The ionization energy is 6.18 eV for thulium, 7.88 eV for cobalt, 5.28 eV for radium, 7.42 eV for lead, 7.90 eV for germanium and 6.11 eV for erbium.